Calculated properties

1. Si27.9B4.6Al3.2O57.9N6.4 glass: r2SCAN+rVV10 (remark: a learned potential made the glass) longitudinal speed of sound 6.00 km/s, transverse speed of sound 3.55 km/s
2. Si30.4B6.7O47.2N15.7 glass: r2SCAN+rVV10 (remark: a learned potential made the glass; the cells have voids) longitudinal speed of sound 7.01 km/s, transverse speed of sound 4.10 km/s
3. Si24.7Ca10.9B6.3O35.5N22.7 glass: r2SCAN+rVV10 (remark: a learned potential made the glass) longitudinal speed of sound 6.85 km/s, transverse speed of sound 3.81 km/s
4. orthorhombic elemental iodine in Cmce, #64: r2SCAN+D4 longitudinal speed of sound 2.10 km/s, transverse speed of sound 1.24 km/s, Debye temperature 105 K; vs expt.: Debye temperature = 106 K (measured at about half the Debye temperature)
5. hexagonal tantalum diboride: PBE+D3 longitudinal speed of sound 6.96 km/s, transverse speed of sound 4.13 km/s, Debye temperature 653 K; vs expt.: Debye temperature = 545 K
6. Ge (germanium): vdW-DF-cx longitudinal speed of sound 4.99 km/s, transverse speed of sound 3.02 km/s, Debye temperature 348 K; vs expt.: longitudinal speed of sound = 5.41 km/s, transverse speed of sound = 3.18 km/s (298 K, quasi-isotropic), Debye temperature = 374 K (diamond, 300 K)
7. B25.8Al7.5Si4Mg2.4O60.3 glass: r2SCAN+rVV10 (remark: a learned potential made the glass) longitudinal speed of sound 4.92 km/s, transverse speed of sound 2.87 km/s
8. Si31.2B3.9O58.4N6.5 glass: r2SCAN+rVV10 (remark: a learned potential made the glass; the cells have voids) longitudinal speed of sound 6.27 km/s, transverse speed of sound 3.77 km/s
9. corundum-type V2O3 in R-3c: revPBE+D3 longitudinal speed of sound 8.16 km/s, transverse speed of sound 4.37 km/s, Debye temperature 677 K; vs expt.: longitudinal speed of sound = 7.517 km/s (α-Al2O3 type (trigonal), single crystal, 273 K, Hill average, ultrasonic pulse), transverse speed of sound = 4.058 km/s (α-Al2O3 type (trigonal), single crystal, 273 K, Hill average, ultrasonic pulse), Debye temperature = 625.2 K (α-Al2O3 type (trigonal), single crystal, 298 K, from elastic constants, from Hill average moduli, ultrasonic pulse)
10. orthorhombic CaBi2 in Cmcm, #63: r2SCAN+D3 longitudinal speed of sound 2.89 km/s, transverse speed of sound 1.55 km/s, Debye temperature 164 K; vs expt.: Debye temperature = 157 K (orthorhombic ZrSi2 type, single crystal, calorimetric, low-temperature specific heat in 500 Oe)
11. scheelite-type strontium molybdate(VI) in I4_1/a, #88: DFT (PBEsol) longitudinal speed of sound 4.94 km/s, transverse speed of sound 2.65 km/s, Debye temperature 361 K; vs expt.: longitudinal speed of sound = 5.106 km/s (298 K, Hill average from single-crystal elastic constants, ultrasonic pulse), transverse speed of sound = 2.83 km/s (298 K, Hill average from single-crystal elastic constants, ultrasonic pulse), Debye temperature = 252 K (scheelite, from elastic constants)
12. B27.2Sr16O56.8 glass: r2SCAN+rVV10 (remark: a learned potential made the glass) longitudinal speed of sound 4.69 km/s, transverse speed of sound 2.35 km/s
13. Al31.4Si7.6B3.4O38N19.6 glass: r2SCAN+rVV10 (remark: a learned potential made the glass) longitudinal speed of sound 8.34 km/s, transverse speed of sound 4.67 km/s
14. cubic YB6 (yttrium hexaboride) in Pm-3m, #221: r2SCAN+D4 longitudinal speed of sound 8.91 km/s, transverse speed of sound 4.82 km/s, Debye temperature 685 K; vs expt.: Debye temperature = 570 K (diffraction, x-ray)